Computed values

Sc4MgPd2Zn [R-3m] by DFT (r2SCAN) → intraband plasma frequency 3.54 eV, rms electron group velocity at EF 3.78 ×10⁵ m/s, product of electrical resistivity ρ and carrier mean free path λ 15.6 ×10⁻¹⁶ Ω m², smallest principal plasma frequency 3.43 eV, largest principal value of ωp 3.60 eV, resistivity scaling figure of merit ρλ for the best axis 15.2 ×10⁻¹⁶ Ω m²
ErPt2Si2 [P4/nmm, No. 129], (001) surface plane, terminated by Si over 2 Pt by DFT (r2SCAN) → work function Φ 4.56 eV
CaSnZn2O4 [Pmm2, No. 25] by DFT-PBEsol → formation energy from the elements -1.70 eV per atom
CrCoSi [Pnma], double counting: fixed, bands: r2scan, kelvin: 600 by r²SCAN+DMFT at 600 K with a fixed double counting, paramagnetic → paramagnetic DMFT band gap 0.0 eV, long-time local moment from DMFT 1.73 Bohr magnetons, instantaneous local moment from dynamical mean-field theory 2.57 Bohr magnetons
Zr6Os7Ga16 [Fm-3m, No. 225] by DFT (r2SCAN) → DOS at EF 0.41 per eV per atom
Th(NO3)2(OH)2·2H2O [C2/c, No. 15], mobile electrons by r²SCAN+SOC (remark: The electrons are so heavy that they may hop rather than move in bands, which the calculation assumes) → thermopower S with 1e+18 carriers/cm³ at 600 K -753 μV/K, thermopower S with 1e+19 carriers/cm³ at 600 K -554 μV/K, thermopower S with 1e+20 carriers/cm³ at 600 K -356 μV/K, thermopower S with 1e+21 carriers/cm³ at 600 K -157 μV/K
tetragonal lanthanum vanadate [I41/amd, No. 141] by PET-OMAD-S (machine-learned potential) → Voigt–Reuss–Hill shear modulus 30.01 GPa, E_Hill 77.20 GPa, second-order elastic constant C11 103.8 GPa, second-order elastic constant C12 4.26 GPa, second-order elastic constant C13 44.32 GPa, second-order elastic constant C33 208.0 GPa
K2LiCrSe4 [Fddd] by r²SCAN+rVV10 → abs(CQ) for Li 0.042 MHz, Li NQR frequency ν_NQR (highest line) 0.021 MHz, Cr-site Vzz 4.39 ×10²¹ V/m², ηQ(Cr) 0.77, abs(CQ) for Cr 15.9 MHz, Cr NQR frequency ν_NQR (highest line) 8.71 MHz
ordered VHfS2.5Se1.5 [Pm, No. 6] by rev-vdW-DF2 → DOS near EF (about ±0.4 eV) 0.508 states/eV per atom, spin polarisation in the vicinity of the Fermi level 65.75 %, largest atomic spin magnetic moment 1.103 Bohr magnetons
CoGe2I6 [C2/m, No. 12] by DFT (r2SCAN) (remark: doubtful) → hole effective mass mh* harmonically averaged over directions 0.565 m_e
C16H20S2Si2 [P21/c, No. 14] by r²SCAN+rVV10 → formation energy from the elements -0.01 eV per atom
Ru2Al3 [I4/mmm], +0.75% uniaxial strain along [100] by r²SCAN-L → mean atomic volume 13.6 Å^3/atom
Yb2NpO6 [P42/mnm, No. 136] by r²SCAN+U → n(Yb 5d) per atom summed over filled states 1.1, mean energy of the filled ytterbium 5d states measured from the valence band edge -2.86 eV, n(Yb 4f) per atom summed over filled states 13, mean energy of the filled ytterbium 4f states measured from the valence band edge -1.24 eV, n(Np 6d) per atom summed over filled states 1.6, mean energy of the filled neptunium 6d states measured from the valence band edge -3.50 eV
lead bromochloride [R-3m, No. 166] by r²SCAN+SOC → energy separation of the spin-split valence bands 0.00 meV, valence-band spin-splitting constant 0.00 eV Å, SOC-induced conduction-band spin splitting 0.00 meV, linear spin-splitting coefficient of the conduction band 0.00 eV Å
KAg3Mn(CN)6 [P312, No. 149] by DFT (r2SCAN) → vibrational free energy F_vib at T = 50 K 81 meV atom⁻¹, vibrational free energy F_vib at T = 100 K 77 meV atom⁻¹, vibrational free energy F_vib at T = 200 K 59 meV atom⁻¹, vibrational free energy F_vib at T = 298 K 33 meV atom⁻¹, vibrational free energy F_vib at T = 600 K -84 meV atom⁻¹, vibrational free energy F_vib at T = 1000 K -292 meV atom⁻¹
NiGe6 [P-3m1] by DFT (r2SCAN) → density ρ 5.74 g/cm3, energy relative to competing phases 48 meV atom⁻¹, cohesive energy per atom 4.02 eV per atom, total density of states (TDOS) at EF 0.14 per eV per atom
Co5Ni [Amm2, No. 38] by DFT (r2SCAN) → resistivity × MFP, worst axis 10.0 ×10⁻¹⁶ Ω m², spin polarization of the current 66 %
Ba8AuZn2 [C2/m, No. 12] by DFT (r2SCAN) → magnetic moment at the Zn site 0.07 Bohr magnetons
K3Ge(OH)S3·H2O [P-1, No. 2] by hybrid DFT (HSE06) → calculated VBM–CBM gap 4.28 eV [experimental value: band gap = 3.7 eV (triclinic)]
interface between crystalline Zr3NbN4 and a-HfSiO4, with 4.5 interfacial O atoms per nm² by r²SCAN with HSE06 band edges (remark: a learned potential made the glass; doubtful) → p-SBH 3.895 eV
ZnFeAs2O7 [P21/c, No. 14] by r²SCAN+U → distance to the convex hull 19 meV atom⁻¹, density ρ 4.70 g/cm3
Y2ScAgC [P4/mmm] by DFT (r2SCAN) → n(C 2p) per atom summed over filled states 3.5, occupied C 2p band center relative to the Fermi level -2.15 eV
Sc2AsPO6 [R3m, No. 160] by SOGGA11 → total (electronic + ionic) dielectric constant 15.2
CaRhIrGa2 [P4/nmm] by DFT (r2SCAN) → Ca 3d PDOS at EF (states/eV/Ca atom) 0.16, Rh 4d PDOS at EF (states/eV/Rh atom) 0.33, Ir 5d PDOS at EF (states/eV/Ir atom) 0.39, Ga 4s PDOS at EF (states/eV/Ga atom) 0.052, Ga 4p PDOS at EF (states/eV/Ga atom) 0.29
TiAl2 [Cmcm, No. 63], lattice parameters set to TiSi2 values by hybrid DFT (HSE06) → calculated VBM–CBM gap 0.00 eV
RbLa2CoO5 [P4/mbm, No. 127] by r²SCAN+U → magnetic moment at the Co site 1.73 Bohr magnetons
wurtzite SiGe [P63mc], at 2 GPa by hybrid DFT (HSE06) → unit-cell parameter a 3.881 angstrom, c 6.408 angstrom, density ρ 4.002 g/cm3, average nearest-neighbour interatomic distance 2.381 angstrom, shortest Ge–neighbor distance in the first coordination shell 2.381 angstrom, maximum distance from Ge to its first-shell neighbors 2.397 angstrom
Cs3AgF5 [P4/mbm, No. 127] by DFT (r2SCAN) → Weiss temperature θW 0.47 K
melilite-type Eu2MnSi2O7, for T = 300 K by r²SCAN+U → frequency at which the normalised accumulated lattice thermal conductivity reaches 50% 36 1/cm, frequency at which the normalised accumulated lattice thermal conductivity reaches 90% 162 1/cm
PtSeS [P21/m] by r²SCAN+rVV10 → second-order elastic constant C11 23.0 GPa, second-order elastic constant C12 27.4 GPa, second-order elastic constant C13 27.4 GPa, second-order elastic constant C22 189 GPa, second-order elastic constant C23 59.0 GPa, second-order elastic constant C33 191 GPa
C16H14N2O5 [P-1, No. 2] by r²SCAN+rVV10 → mean Bader atomic volume of carbon 9.8 Å^3, mean Bader atomic volume of hydrogen 6.0 Å^3, mean Bader atomic volume of oxygen 16.1 Å^3, mean Bader atomic volume of nitrogen 7.0 Å^3
ordered GaSn0.5Ge0.5S3 [Fdd2, No. 43] by HSEsol → mean atomic volume 23.6 Å^3/atom [experimental value: volume = 23.79 Å³/atom (298 K, diffraction)]